| crystal | symmetry | case | functional | remark | result | measured |
|---|---|---|---|---|---|---|
| TaO₂(100) [P4₂/mnm] on top of Nb₂AlC(0001) [P6₃/mmc] | - | - | r2SCAN+rVV10 | - | ideal work of separation 3.01 J/m^2; shortest interatomic distance across the interface 2.07 angstrom; contact potential difference V_CPD -0.09 eV | - |
| tetragonal YbCmV₂O₈ | #119 | - | r2SCAN | - | total magnetic moment 6 μB per formula unit; μ_0M_s 0.43 T | - |
| tetragonal Nb₅Pd₄P₄ | #87 | - | r2SCAN | - | minimum Pd–P interatomic distance 2.36 angstrom; minimum Nb–P interatomic distance 2.58 angstrom | - |
| tetragonal silicon carbide | #136 | -1% [100] uniaxial strain | GFN1-xTB (tight binding) | - | calculated direct gap E_g,dir 3.440 eV | unstrained SiC (cubic, F-43m): smallest direct gap = 6.0 eV (300 K) |
| orthorhombic NbW₂MoS₈ | #25 | neutral tungsten monovacancy (V_W) (site 1 of 2), vs. pure elements, 24 atoms/cell | rSCAN | doubtful: it includes the strain energy of another functional's geometry | formation energy 6.54 eV | - |
| orthorhombic Na₃B₆O₁₀Cl | #19 | - | r2SCAN | - | m*_DOS (electrons) 0.59 mₑ; N_c at 300 K 1.1e+19 cm⁻³; CB1–CB2 separation 0.63 eV; effective mass of a hole (m*_h) 43 mₑ; m*_DOS,h 24 mₑ; valence-band effective DOS at 300 K 2.9e+21 cm⁻³ | - |
| trigonal HfMoSi₂C₄ | #156 | under biaxial strain of +2% in the (0001) plane, other dimensions fixed | PBEsol | - | lowest optical phonon frequency at Γ (imaginary shown as negative) 44.41 cm⁻¹ | - |
| In(SeO3)Cl | Pbca | at 600 K | r2SCAN+rVV10 | - | lattice thermal conductivity along the a axis 2.8 W/mK | - |
| cubic YScIrNi | #216 | - | MACE-MPA-0 (machine-learned potential) | - | heat of formation -0.67 eV/atom | - |
| monoclinic CsRbK₂Sb₂O₅ | #8 | - | r2SCAN shifted to the HSE06 gap | - | n(0) 1.77; high-frequency dielectric constant ε_∞ 3.14; RI at 589 nm 1.82; static electronic birefringence 0.069; 589 nm birefringence 0.088; Abbe number V_d 20 | - |
| Fe₆₃P₂₀Si₁₇ metallic glass | - | - | r2SCAN | a learned potential made the glass | mass density ρ_m 6.560 g/cm^3; mean coordination number 11.5; mean bond distance 2.531 angstrom; energy of formation -0.139 eV/atom | - |
| tetragonal TaPt₃ | #123 | - | PBEsol | - | lowest optical phonon frequency at Γ (imaginary shown as negative) 81.39 cm⁻¹; ab-plane electron-phonon resistivity at 300 K 7.973 uOhm cm; 300 K lattice-scattering resistivity along c 26.99 uOhm cm; electron-phonon interaction constant lambda 0.440; electron mean free path at 300 K 7.211 nm | - |
| LiNbO2 | P63/mmc | holes | HSE06 + spin-orbit coupling | - | thermopower at 300 K for a doping level of 1e+18 cm⁻³ 457 μV K⁻¹; thermopower at 300 K for a doping level of 1e+19 cm⁻³ 264 μV K⁻¹; thermopower at 300 K for a doping level of 1e+20 cm⁻³ 102 μV K⁻¹; thermopower at 300 K for a doping level of 1e+21 cm⁻³ 27 μV K⁻¹ | - |
| spinel-type potassium tetracyanozincate | - | - | r2SCAN0 | - | V/N 22.2 Å^3/atom | volume = 22.41 Å³/atom (diffraction) |
| monoclinic CaCuV₂O₇ | #13 | - | r2SCAN | - | splitting between the top valence band and the next same-spin band 0.00 eV | - |
| monoclinic Ba₃LaO₄ | #12 | under biaxial strain of -4.5% in the (001) plane, other dimensions fixed | SevenNet-0 (machine-learned potential) | - | lowest optical phonon frequency at Γ (imaginary shown as negative) 62.89 cm⁻¹ | - |